Calculated properties

| Compound | Space group | System | Functional | Remark | Result | experiment |
|---|---|---|---|---|---|---|
| Bi2O2S | I4/mmm | - | r²SCAN + SOC | The undoped crystal's own electrons and holes change the coefficient by 10 μV/K or more up to 10¹⁹ per cm³ at 900 K, and the second set's often at heavier doping and lower temperature too. Those values hang on the gap, and on giving electrons and holes the same relaxation time. r2SCAN usually makes a gap too narrow. HSE06 gives these bands a gap of 1.27 eV | undoped Seebeck coefficient (600 K) -351 μV/K; undoped Seebeck coefficient (900 K) -210 μV/K | - |
| hexagonal V2SiC | P6_3/mmc, No. 194 | - | r²SCAN+DMFT at 600 K with a fixed double counting, paramagnetic | - | paramagnet's gap by DMFT 0.0 eV; mass enhancement by DMFT 1.20; largest instantaneous local moment along one axis by DMFT 1.74 μB; paramagnet's largest lasting local moment along one axis by DMFT 0.10 μB | - |
| orthorhombic Ti5Ge2Sb2 | Cmce, No. 64 | - | DFT-r2SCAN | - | electrons per atom (filled shells, Ti 3d) 3.0; band centre from the Fermi level (filled shells, Ti 3d) -1.82 eV; electrons per atom (filled shells, Ge 4s) 1.4; band centre from the Fermi level (filled shells, Ge 4s) -9.43 eV; electrons per atom (filled shells, Ge 4p) 3.2; band centre from the Fermi level (filled shells, Ge 4p) -3.46 eV | - |
| tetragonal Cu3AgCl4 | I-42m, No. 121 | -0.8% isotropic strain within the (001) plane | DFT (LDA) | without LO-TO splitting | highest zone-center phonon 266 cm⁻¹ | - |
| zircon-type ScAsO4 | - | (101) face, top layer Sc, then 2 O, from the bulk band edges | DFT-HSE06 | - | surface ionization energy 7.8 eV | - |
| tetragonal Pt5Ag4 | I4/mmm, No. 139 | - | DFT-r2SCAN | - | field gradient Vzz (Ag) -1.98 ×10²¹ V/m²; field gradient's asymmetry (Ag) 0.68 | - |
| monoclinic RhTe | P2_1/c, No. 14 | - | DFT-r2SCAN | - | interband ε2 (0.5 eV) 28; interband ε2 (0.75 eV) 30; interband ε2 (1 eV) 31; interband ε2 (1.25 eV) 31; interband ε2 (1.5 eV) 27; interband ε2 (2 eV) 22 | - |
| triclinic Bi2ZnF12 | P-1, No. 2 | (010) face, top layer half a plane of F, then Bi, half a plane of F and Zn | r²SCAN+rVV10 | - | tensile surface stress averaged over directions 0.3 N/m | - |
| baddeleyite-type NbON | - | - | DFT-HSE06 | - | volume 11 Å³ per atom | volume = 10.65 Å³/atom (diffraction) |
| tetragonal CoNiSi4 | P4/mmm, No. 123 | - | DFT-PBEsol | - | density 5.03 g/cm³; energy above competing phases -22 meV/atom; states at Fermi level 0.18 per eV per atom | - |
| rhombohedral Sc4MgPtCu2 | R-3m, No. 166 | - | DFT-r2SCAN | - | plasma frequency 3.23 eV; rms Fermi velocity 3.36 ×10⁵ m/s; resistivity times mean free path 16.9 ×10⁻¹⁶ Ω m²; lowest plasma frequency 2.88 eV; highest plasma frequency 3.40 eV; resistivity times mean free path along best axis 15.5 ×10⁻¹⁶ Ω m² | - |
| triclinic Al17O21N3 | P1, No. 1 | iron incorporated on the aluminum sublattice (Fe_Al), position 1a, x/a = 0.0, y/b = 1.0, z/c = 0.51 | r²SCAN with HSE06 band edges | - | zero phonon line (electron capture at charge 0) 3.19 eV; relaxation energy (electron capture at charge 0) 0.98 eV; mean phonon energy (electron capture at charge 0) 88 meV; lower bound on the Huang Rhys factor (electron capture at charge 0) 11.2; classical barrier to nonradiative capture (electron capture at charge 0) 1.25 eV; emission peak if radiative (electron capture at charge 0) 2.21 eV | - |
| rhombohedral ZnSc2O | R-3m, No. 166 | at the lattice parameters of MgSc2O | SevenNet-l3i5 (machine-learned potential) | - | elastic constant C44 43.26 GPa; Poisson's ratio (Hill average) 0.313; longitudinal speed of sound in a polycrystal 6.748 km/s; transverse speed of sound in a polycrystal 3.523 km/s; elastic Debye temperature 453.9 K | - |
| Ruddlesden-Popper Sr2TiO4 | I4/mmm, No. 139 | - | DFT-r2SCAN | - | gap slope with pressure 13.6 meV/GPa; calculated gap slope with log volume -1.89 eV; calculated least direct gap slope with log volume -0.90 eV; hydrostatic bulk modulus 139 GPa | - |
| rhombohedral Nb2VMoC4 | R3m, No. 160 | - | DFT-r2SCAN | - | density 7.556 g/cm³; mean distance to the nearest neighbour 2.165 Å; lattice constant a 3.099 Å; lattice constant c 30.19 Å; mean distance from the Nb site to its 6 nearest neighbours 2.220 Å | - |
| fluorite-type MnF2 | - | - | DFT-r2SCAN | - | density 4.50 g/cm³; energy above competing phases 34 meV/atom; cohesive energy 4.52 eV/atom | MnF2 (P42/mnm): cohesive energy = 294.8 kcal/mol; MnF2 (rutile, P42/mnm): density = 3.922 g/cm³ (298 K, pycnometry) |